VCl3·6H2O (P21/c) was studied in r2SCAN+U+rVV10, where its Curie temperature equals 0.31 K, its TMF equals 0.47 K, its Curie-Weiss temperature θCW equals 0.47 K, its magnon bandwidth equals 0.24 meV, its spin wave stiffness D equals 0.42 meV Å² and its micromagnetic exchange constant equals 0.00 pJ/m. Within r2SCAN meta-GGA, Sr4Ca3Rh2 (C2/m) is found to have a B0 of 22 GPa. Within r2SCAN with HSE06 band edges, zirconium substituting for scandium (ZrSc) in Sc3InS6 (R3, No. 146) (site 3a at 0 0 0.2, in the growth that favours it most) is found to have a defect formation energy at the valence band maximum (q = +1) of -1.55 eV and a defect formation energy at the valence band maximum (q = 0) of 0.78 eV. BaMg2Ni (Cmcm, No. 63) was studied in r2SCAN meta-GGA, where its G-modulus equals 17.5 GPa, its modulus of elasticity in tension equals 43.9 GPa, its Poisson's ratio ν equals 0.26, its theoretical density equals 3.89 g/cm^3, its bulk modulus B equals 29.1 GPa and its A^U equals 0.61. CsRb5BaSi8O20 (Pm, No. 6) was studied in r2SCAN meta-GGA, where its average sound velocity vm equals 2.61 km s⁻¹, its max. P-wave velocity VP over all directions equals 5.22 km s⁻¹, its minimum sound velocity over all directions equals 1.78 km s⁻¹, its characteristic acoustic impedance of the polycrystalline material equals 14.7 MRayl and its minimum lattice thermal conductivity at 300 K (Cahill model) equals 0.70 W/m-K. Within r2SCAN meta-GGA, Y2NbRu2 (Immm, No. 71) is found to have an imaginary part of the interband dielectric function at 0.5 eV of 53, an imaginary part of the interband dielectric function at 0.75 eV of 46, an imaginary part of the interband dielectric function at 1 eV of 37, an imaginary part of the interband dielectric function at 1.25 eV of 38, an imaginary part of the interband dielectric function at 1.5 eV of 32 and an imaginary part of the interband dielectric function at 2 eV of 22. B19 TiPt (Pmma) was studied in r2SCAN meta-GGA, where its formation energy per atom equals -1.00 eV per atom. BiUSe4 (C2/m, No. 12) was studied in r2SCAN+rVV10, where its formation energy per atom equals -0.92 eV per atom. Sc15Mo3N16F2 (C2, No. 5) (middle pair) was studied in PBEsol+DMFT, where its highest long-lived on-site d-electron moment in the paramagnetic (PM) phase equals 0.776 Bohr magnetons and its max. d-shell μ_inst equals 1.822 Bohr magnetons. Ag2CuPtO4 (P2/m, No. 10) was studied in HSE06 hybrid DFT, where its calculated Eg (direct) equals 2.18 eV and its calculated Eg (with SOC) equals 1.82 eV. ZrTiHfN3 (Imm2, No. 44) was studied in r2SCAN meta-GGA, where its density of states within about 0.2 eV of the Fermi energy equals 0.386 states/eV per atom, its Drude ħω_p (rms average over x, y and z) equals 7.281 eV and its orientationally averaged ρλ figure of merit equals 7.467 10⁻¹⁶ Ω m². Within r2SCAN's bands fitted to HSE06's (with spin-orbit coupling), β-Zr2N2S is found to have a bandgap of the input band structure (HSE06 with SOC) of 1.43 eV. Within DFT (PBEsol), SnB2TiS6 (R-3, No. 148) is found to have a lowest optical-branch frequency at the BZ center (negative for an imaginary mode) of 42.12 cm^-1. Within r2SCAN+rVV10, LaBi5O9 (Cm, No. 8) is found to have a mean Bader basin volume V_Bader of La of 18.1 Å³, a mean Bader basin volume V_Bader of Bi of 20.0 Å³ and a mean Bader basin volume V_Bader of O of 14.2 Å³. Fm-3m ScSe(100) on Pnma Ca2GeO4(010) was studied in r2SCAN+rVV10, where its d_min (film–substrate) equals 1.94 angstrom and its interface dipole Δ equals 1.08 eV. Within r2SCAN meta-GGA, La6Al2GeS14 (P3, No. 143) is found to have an energy separation between the two highest valence bands of 0.05 eV. Cr3Si-type V3Ge was studied in r2SCAN meta-GGA (remark: without LO-TO splitting), where its highest optical phonon frequency at Γ equals 279 cm^-1. Within r2SCAN meta-GGA, a MgCu2 contact to ZnO(000-1) is found to have an interfacial energy σ of -1.96 J/m^2. Within HSE06 hybrid DFT, LiCr2N3 (Cmcm, No. 63) is found to have a calculated band-gap energy of 0.00 eV. GaSb (Cmcm, No. 63) was studied in PET-MAD-S 1.6 (machine-learned potential), where its Voigt–Reuss–Hill shear modulus equals 22.52 GPa, its isotropic Young's modulus in the Voigt–Reuss–Hill (VRH) scheme equals 56.10 GPa, its energy relative to wurtzite equals 270.5 meV per atom, its polycrystalline Poisson's ratio ν (Hill average) equals 0.246, its longitudinal wave velocity of the polycrystalline aggregate equals 3.168 km s⁻¹ and its polycrystalline transverse sound velocity equals 1.839 km s⁻¹. Experimentally, GaSb (F-43m) has a Young's modulus of 85 GPa (polycrystal, 298 K), a Poisson's ratio of 0.248 (isotropic average of measured elastic constants), a longitudinal speed of sound of 4.26 km/s (298 K) and a transverse speed of sound of 2.52 km/s. Experimentally, GaSb (zincblende, F-43m) has a shear modulus of 35.4 GPa (isotropic polycrystal average). KAgSe (P4/nmm) was studied in r2SCAN + spin-orbit coupling (remark: The undoped crystal's own electrons and holes change the coefficient by 10 μV/K or more up to 10¹⁸ per cm³ at 900 K, and the second set's often at heavier doping and lower temperature too. Those values hang on the gap, and on giving electrons and holes the same relaxation time. r2SCAN usually makes a gap too narrow. HSE06 gives these bands a gap of 1.34 eV), where its 600 K thermoelectric power (TEP) without doping equals -501 μV/K and its 900 K thermoelectric power (TEP) without doping equals -337 μV/K. Within HSE06 hybrid DFT, NaPdPS4 (I4/mcm, No. 140) is found to have a calculated band-gap energy of 2.25 eV. SrAl2Se4 (Cccm, No. 66) (at 300 K) was studied in r2SCAN+rVV10, where its grain-interior phonon thermal conductivity parallel to a at 100 nm grain size equals 3.1 W/m-K, its κL along b in a single 100 nm grain equals 1.5 W/m-K and its c-axis κph within one 100 nm crystallite equals 1.2 W/m-K. Within PET-OMAD-S (machine-learned potential), Au2SiSe3 (Cmc21, No. 36) (remark: without LO-TO splitting) is found to have a highest optical phonon frequency at Γ of 425 cm^-1.